N₂Sr₂Zn (space group I4/mmm) by DFT (r2SCAN) -> volume 19.0 Å³/atom; vs experiment: volume 19.24 Å³/atom (diffraction)
NaMg4AlP4 (space group C2/m) by LAK -> net moment 0.00 μB/atom
Rb₂PtCl₄ (rubidium tetrachloroplatinate) (space group P4/mmm), Au at the Pt position (Au_Pt), 1 in every 4 substituted by HSEsol -> calculated gap between filled and empty levels 1.641 eV, net spin moment of the cell 1 μB, largest spin moment on one atom 0.432 μB
Mo₃N₄V (space group P6̄m2) by DFT (PBEsol) -> phonon-limited resistivity at 300 K 27.1 μΩ cm